AM05 run on cubic zinc sulfide, under 1.5 GPa finished: direction-averaged hole mass mh (harmonic mean) = 0.376 m_e; vs observed: ZnS (zincblende, F-43m) at ambient pressure: hole mass 0.59 m_e (300 K)
LDA run on fluorite-type scandium dihydride [No. 225] finished: compression modulus = 109 GPa; vs observed: bulk modulus 114 GPa
r²SCAN run on CeHfO4 [No. 4] finished: ΔHf = -3.67 eV/atom
PBEsol run on defect chalcopyrite CdGa2Se4 [I-4] finished: elastic stiffness coefficient c33 = 53.94 GPa, elastic stiffness coefficient c44 = 30.20 GPa, VRH Poisson's ratio = 0.265, polycrystalline longitudinal sound velocity = 3.452 km/s, transverse acoustic velocity vT in polycrystalline form = 1.952 km/s, θD from elastic constants = 220.3 K
r²SCAN run on strontium azide (Sr(N3)2) [No. 15] finished: calculated minimum direct band gap = 4.04 eV
PBE run on cubic aluminum antimonide, under 4 GPa finished: volume per atom = 28.1 Å³/atom; vs observed: AlSb (F-43m) at ambient pressure: volume 28.86 Å³/atom (diffraction)
PBE run on ScBeSi2 [No. 129] finished: compression modulus = 97 GPa
r²SCAN run on AuCu3-type YIn3, +1% equibiaxial strain in (001) finished: lowest optical-branch frequency at the BZ center (negative for an imaginary mode) = 86.24 cm⁻¹, basal-plane ρe-ph at 300 K = 14.31 micro-ohm cm, phonon-limited resistivity along the c axis at 300 K = 12.87 micro-ohm cm, electron-phonon coupling constant λ = 0.492, electron mean free path λ (300 K) = 9.328 nm; vs observed: unstrained YIn3 (Pm-3m): resistivity 8 μΩ cm (single crystal, 295 K, four-wire resistance)
HSE06 run on LaSb3F12 [No. 160] finished: calculated minimum direct band gap = 6.55 eV
rev-vdW-DF2 run on thorium tritelluride (ThTe3) [No. 63] finished: theoretical density = 7.97 g/cm3, Fermi-level density of states = 0.049 per eV per atom; vs observed: ThTe3 (ZrSe3 type, monoclinic, P21/m): density 7.44 g/cm³ (X-ray density, X-ray diffraction)
GW (G0W0@r²SCAN) run on NaZnP [No. 129] finished: calculated electronic band gap = 1.98 eV
HSE06 run on PdGeF8 [No. 44] finished: calculated electronic band gap = 2.77 eV
PBEsol run on NbAlN2 [P3m1], on the lattice of WAlN2 finished: DOS within ~0.2 eV of EF = 0.539 states/eV per atom, average band velocity magnitude at EF = 2.463 10⁵ m/s, directionally averaged bare plasma frequency = 3.129 eV, Drude ħω_p (ab-plane component) = 3.160 eV, intraband plasma frequency ωp (E ∥ c) = 3.067 eV, (ρλ)_avg over directions = 14.21 10⁻¹⁶ Ω m²
r²SCAN run on LiHgMoO4 [No. 2] finished: volume per atom = 15.3 Å³/atom
r²SCAN run on lithium calcium silicate (Li2CaSiO4) [No. 121] finished: theoretical density = 2.97 g/cm3, energy relative to competing phases = -19 meV per atom, E_coh = 5.57 eV/atom
PBEsol run on KLaRu2O6 [No. 38], (001) biaxial strain, ε∥ = +3.6%, ε⊥ = 0 finished: E_strained − E_unstrained = 41.42 meV per atom, average in-plane stress (σxx + σyy)/2 (tensile > 0) = 14.15 GPa
HSE06@PBE run on rock-salt cesium fluoride [No. 225] finished: calculated smallest valence-to-conduction band gap at the same k-point = 7.712 eV
r²SCAN run on Ba3Ti3O6(BO3)2 [No. 189] finished: ΔHf = -3.21 eV/atom
WC run on alpha-Sn [Fd-3m], -1.6% uniaxial strain along [110] finished: DOS within ~0.2 eV of EF = 0.079 states/eV per atom
r²SCAN run on CdInGaTe4 [No. 82] finished: ΔHf = -0.49 eV/atom
r²SCAN run on CaS2O6 [No. 166] finished: theoretical density = 2.11 g/cm3, energy relative to competing phases = 44 meV per atom, E_coh = 4.69 eV/atom
LDA run on KF [Fm-3m], at 9 GPa finished: calculated electronic band gap = 7.02 eV; vs observed: KF (Fm-3m) at ambient pressure: band gap 11.0 eV
rev-vdW-DF2 run on ordered CuI0.5Br0.5 [No. 115] finished: magnetization M = 0.00 μB per atom
r²SCANh run on ordered SrSe0.5S0.5 [No. 123] (remark: doubtful: it includes the strain energy of another functional's geometry) finished: E_mix (ref. SrS and SrSe, both Fm-3m) = 14.25 meV per atom